{"compound": "In₂Ga₅", "space_group": "C2/m", "method": "DFT-r2SCAN", "field gradient Vzz (In) [×10²¹ V/m²]": 8.01, "field gradient's asymmetry (In)": 0.50, "quadrupole coupling size (In) [MHz]": 150, "highest NQR line (In) [MHz]": 24.4}
{"compound": "RbCu₂I₃", "space_group": "Cmcm", "method": "r2SCAN+rVV10", "elastic constant (C44) [GPa]": 13.6, "elastic constant (C55) [GPa]": 17.1, "elastic constant (C66) [GPa]": 5.5}
{"compound": "Hf₄MoPd₃", "space_group": "P4/mmm", "method": "DFT-r2SCAN", "remark": "metallic, and in good metals electrons carry most of the heat", "bulk over shear modulus": 3.94, "longitudinal sound speed [km/s]": 4.08, "transverse sound speed [km/s]": 1.78, "mean sound speed [km/s]": 2.00, "Debye temperature [K]": 227, "minimum lattice thermal conductivity [W/(m K)]": 0.62}
{"compound": "alacranite (As₈S₉)", "method": "r2SCAN+rVV10", "volume [Å³ per atom]": 25.2, "lab value": "volume = 24.85 Å³/atom (diffraction)"}
{"compound": "MnNi3Al4", "space_group": "P4/mmm", "method": "DFT-r2SCAN", "reflectance (450 nm) [%]": 46, "reflectance (550 nm) [%]": 42, "reflectance (633 nm) [%]": 46, "reflectance (650 nm) [%]": 48}
{"compound": "IrPt4Cu3", "space_group": "I4/mmm", "method": "DFT-r2SCAN", "unscreened plasma energy of free electrons [eV]": 4.58, "least unscreened plasma energy over polarisations [eV]": 3.28, "lowest plasmon [eV]": 23.27, "plasmonic quality −ε1/ε2 at 633 nm": 0.64, "sunlight absorbed by an opaque piece [%]": 27, "daylight through a 10 nm film [%]": 15}
{"compound": "In₄AsP₃", "space_group": "Cm", "method": "r2SCAN+D4", "energy of formation [eV per atom]": -0.36}
{"compound": "Sc₂NiGe₃", "space_group": "Cm", "method": "DFT-r2SCAN", "shear modulus [GPa]": 43.2, "Young's modulus [GPa]": 114, "Poisson ratio": 0.32, "density [g/cm³]": 6.06, "hydrostatic bulk modulus [GPa]": 104, "universal anisotropy index": 1.4}
{"compound": "CaEu₂YbAs₂O", "space_group": "Immm", "method": "DFT-r2SCAN", "energy of formation [eV per atom]": -1.95}
{"compound": "C6H8Cl2F3N3", "space_group": "Cmcm", "method": "r2SCAN+rVV10", "energy above hull [meV/atom]": 192, "cohesive energy [eV/atom]": 4.39, "density [g/cm³]": 1.83}
{"compound": "K₃Gd(PO₄)₂", "space_group": "P2₁/m", "method": "DFT-r2SCAN", "energy above hull [meV/atom]": 0.0, "cohesive energy [eV/atom]": 5.38, "density [g/cm³]": 3.92}
{"compound": "P63/mmc Be(0001) on F-43m HfPdSn(110)", "method": "r2SCAN+rVV10", "remark": "this method failed a lab check: work of separation", "work of separation [J/m²]": 2.91}
{"compound": "NiMoO₃", "space_group": "Pnma", "method": "r2SCAN+U", "largest atomic moment [μB]": 1.61, "magnetisation [T]": 0.00, "lead of parallel spins over the best other order [meV per magnetic atom]": -92}
{"compound": "Al4CO4", "space_group": "Cmc21", "system": "C on Al's site, site 8b at 0.23 0.34 0.79", "method": "DFT-HSE06", "transition level above valence band (+1/0) [eV]": 2.93, "transition level below conduction band (+1/0) [eV]": 2.25, "transition level above valence band (0/-1) [eV]": 3.32, "transition level below conduction band (0/-1) [eV]": 1.86, "transition level above valence band (-1/-2) [eV]": 4.86, "transition level below conduction band (-1/-2) [eV]": 0.32}
{"compound": "HfPd₄Pt₃", "space_group": "Immm", "method": "DFT-r2SCAN", "interband ε2 (0.5 eV)": 63, "interband ε2 (0.75 eV)": 56, "interband ε2 (1 eV)": 50, "interband ε2 (1.25 eV)": 44, "interband ε2 (1.5 eV)": 38, "interband ε2 (2 eV)": 31}
{"compound": "CaBiFeO4", "space_group": "Pca21", "method": "r2SCAN+U", "volume [Å³ per atom]": 13.8}
{"compound": "V₃Zn₃C", "space_group": "Fd-3m", "method": "DFT-r2SCAN", "shear modulus [GPa]": 111, "Young's modulus [GPa]": 276, "Poisson ratio": 0.24, "density [g/cm³]": 7.03, "hydrostatic bulk modulus [GPa]": 176, "universal anisotropy index": 0.01}
{"compound": "Mg₂GeSiAs₄", "space_group": "I-4", "method": "DFT-r2SCAN", "density [g/cm³]": 3.89, "energy above competing phases [meV/atom]": 3, "cohesive energy [eV/atom]": 3.32}
{"compound": "Na2PbO2", "space_group": "Pbcn", "method": "r2SCAN shifted to the HSE06 gap", "refractive index at 589 nm (along a)": 2.11, "refractive index at 589 nm (along b)": 2.17, "refractive index at 589 nm (along c)": 2.17}
{"compound": "AgCu₂ThCl₈", "space_group": "P-1", "method": "DFT-HSE06", "sizes of the largest moments within atomic spheres (Cu) [μB]": 0.35}
{"compound": "NaGaGeSeS₃", "space_group": "P1", "method": "PET-OMAD-S (machine-learned potential)", "bulk modulus [GPa]": 23}
{"compound": "CsFeMoO₅", "space_group": "Cmcm", "method": "DFT-r2SCAN", "largest atomic moment [μB]": 3.42, "magnetisation [T]": 0.00, "lead of parallel spins over the best other order [meV per magnetic atom]": -443}
{"compound": "Pd5AgSi", "space_group": "P4/mmm", "method": "DFT-r2SCAN", "bulk modulus [GPa]": 163}
{"compound": "BeSe", "space_group": "P4₂/mnm", "method": "DFT-r2SCAN", "static permittivity": 7.3}